DFT results

Ba2Ge [Fm-3m]; r²SCAN; shear modulus of elasticity: 12 GPa; elastic modulus: 30 GPa
Zn2NbTi3 [P4/mmm]; r²SCAN; shear modulus of elasticity: 43.3 GPa; elastic modulus: 115 GPa; Poisson's ratio ν: 0.33; mass density: 6.24 g/cm3; bulk modulus B: 111 GPa; universal anisotropy: 2.4
Zn16AgCa2 [R3m]; r²SCAN; shear modulus of elasticity: 42.3 GPa; elastic modulus: 108 GPa; Poisson's ratio ν: 0.28; mass density: 6.76 g/cm3; bulk modulus B: 80.7 GPa; universal anisotropy: 0.13
In2S3 [R3m]; r²SCAN; shear modulus of elasticity: 15 GPa; elastic modulus: 39 GPa
Ga2CoFe5 [Pbam]; r²SCAN; shear modulus of elasticity: 70.5 GPa; elastic modulus: 185 GPa; Poisson's ratio ν: 0.31; mass density: 8.21 g/cm3; bulk modulus B: 163 GPa; universal anisotropy: 2.4
TiMn2Sb [Fm-3m]; r²SCAN; shear modulus of elasticity: 30.4 GPa; elastic modulus: 82.9 GPa; Poisson's ratio ν: 0.36; mass density: 7.22 g/cm3; bulk modulus B: 100 GPa; universal anisotropy: 14
Sn4Ag3KSi6As12 [R3m]; r²SCAN+rVV10; shear modulus of elasticity: 27 GPa; elastic modulus: 68 GPa
Al3O3(PO4) [R3m]; r²SCAN; shear modulus of elasticity: 96 GPa; elastic modulus: 246 GPa
V4GePN2 [P-6m2]; r²SCAN; shear modulus of elasticity: 89.6 GPa; elastic modulus: 226 GPa; Poisson's ratio ν: 0.26; mass density: 6.08 g/cm3; bulk modulus B: 156 GPa; universal anisotropy: 0.32
HfFeTe [F-43m]; r²SCAN+rVV10; shear modulus of elasticity: 89 GPa; elastic modulus: 226 GPa
BiIn2Se [I4_1/amd]; r²SCAN+rVV10; shear modulus of elasticity: 25.0 GPa; elastic modulus: 65.1 GPa; Poisson's ratio ν: 0.30; mass density: 7.85 g/cm3; bulk modulus B: 55.5 GPa; universal anisotropy: 1.1
Co2PS3 [P2_1]; r²SCAN; shear modulus of elasticity: 95.6 GPa; elastic modulus: 232 GPa; Poisson's ratio ν: 0.21; mass density: 4.99 g/cm3; bulk modulus B: 134 GPa; universal anisotropy: 0.31
ZnCu6Mn [C2/m]; r²SCAN; shear modulus of elasticity: 56.7 GPa; elastic modulus: 150 GPa; Poisson's ratio ν: 0.33; mass density: 8.62 g/cm3; bulk modulus B: 143 GPa; universal anisotropy: 2.0
YSe [P6_3/mmc]; r²SCAN; shear modulus of elasticity: 45.2 GPa; elastic modulus: 115 GPa; Poisson's ratio ν: 0.27; mass density: 5.78 g/cm3; bulk modulus B: 83.2 GPa; universal anisotropy: 0.71 [expt.: YSe (Fm-3m): bulk modulus 82 GPa (powder, high-pressure energy-dispersive XRD)]
AuPdTi2 [P4/mmm]; r²SCAN; shear modulus of elasticity: 59.0 GPa; elastic modulus: 157 GPa; Poisson's ratio ν: 0.33; mass density: 10.3 g/cm3; bulk modulus B: 154 GPa; universal anisotropy: 1.2
Ni4SnAs3 [P-6m2]; r²SCAN; shear modulus of elasticity: 53 GPa; elastic modulus: 141 GPa
RhZrCa [P4/nmm]; r²SCAN; shear modulus of elasticity: 17.1 GPa; elastic modulus: 47.2 GPa; Poisson's ratio ν: 0.38; mass density: 5.24 g/cm3; bulk modulus B: 62.1 GPa; universal anisotropy: 2.2
MoNb2Ti3 [P2_1/m]; r²SCAN; shear modulus of elasticity: 46 GPa; elastic modulus: 126 GPa
Ga2ZnSe4 [C2]; r²SCAN+rVV10; shear modulus of elasticity: 28 GPa; elastic modulus: 71 GPa
Ta5Se2 [I4/mmm]; r²SCAN+rVV10; shear modulus of elasticity: 48 GPa; elastic modulus: 122 GPa
La2PdCu3 [Fmmm]; r²SCAN; shear modulus of elasticity: 15 GPa; elastic modulus: 42 GPa
CdHg2MgTe4 [I-42m]; r²SCAN+rVV10; shear modulus of elasticity: 13 GPa; elastic modulus: 36 GPa
V2TaSi6 [C222]; r²SCAN; shear modulus of elasticity: 156 GPa; elastic modulus: 368 GPa; Poisson's ratio ν: 0.18; mass density: 6.31 g/cm3; bulk modulus B: 188 GPa; universal anisotropy: 0.05
Mg3La2Sr [P4/mmm]; r²SCAN; shear modulus of elasticity: 17.8 GPa; elastic modulus: 44.2 GPa; Poisson's ratio ν: 0.24; mass density: 3.64 g/cm3; bulk modulus B: 28.7 GPa; universal anisotropy: 2.3
V2SrTeO8 [C2/m]; r²SCAN; shear modulus of elasticity: 27.7 GPa; elastic modulus: 70.5 GPa; Poisson's ratio ν: 0.27; mass density: 3.94 g/cm3; bulk modulus B: 41.5 GPa; universal anisotropy: 1.7
Ca10O26P6 [P-3]; r²SCAN; shear modulus of elasticity: 49.5 GPa; elastic modulus: 127 GPa; Poisson's ratio ν: 0.28; mass density: 3.22 g/cm3; bulk modulus B: 94.4 GPa; universal anisotropy: 0.06
GaScSr2O5 [Cmc2_1]; r²SCAN; shear modulus of elasticity: 48.0 GPa; elastic modulus: 122 GPa; Poisson's ratio ν: 0.27; mass density: 5.01 g/cm3; bulk modulus B: 83.0 GPa; universal anisotropy: 2.3
V3W3Mo2 [Immm]; r²SCAN; shear modulus of elasticity: 94.9 GPa; elastic modulus: 254 GPa; Poisson's ratio ν: 0.34; mass density: 12.6 g/cm3; bulk modulus B: 263 GPa; universal anisotropy: 0.44
Al5O6(BO3) [Cmc21]; r²SCAN; shear modulus of elasticity: 84.3 GPa; elastic modulus: 218 GPa; Poisson's ratio ν: 0.29; mass density: 2.94 g/cm3; bulk modulus B: 172 GPa; universal anisotropy: 0.17 [expt.: shear modulus 85 GPa (ceramic, 99% dense), Young's modulus 214 GPa (ceramic, 99% dense), Poisson's ratio 0.258 (ceramic, 99% dense), density 2.92 g/cm³ (ceramic, 99% dense), bulk modulus 148 GPa (ceramic, 99% dense)]
SrBaSi4 [C222_1]; r²SCAN; shear modulus of elasticity: 37.7 GPa; elastic modulus: 93.7 GPa; Poisson's ratio ν: 0.24; mass density: 3.82 g/cm3; bulk modulus B: 60.2 GPa; universal anisotropy: 0.60
Mn2ZnS3 [Cmc2_1]; r²SCAN; shear modulus of elasticity: 22 GPa; elastic modulus: 59 GPa
TiScN [Pmc2_1]; r²SCAN; shear modulus of elasticity: 64 GPa; elastic modulus: 164 GPa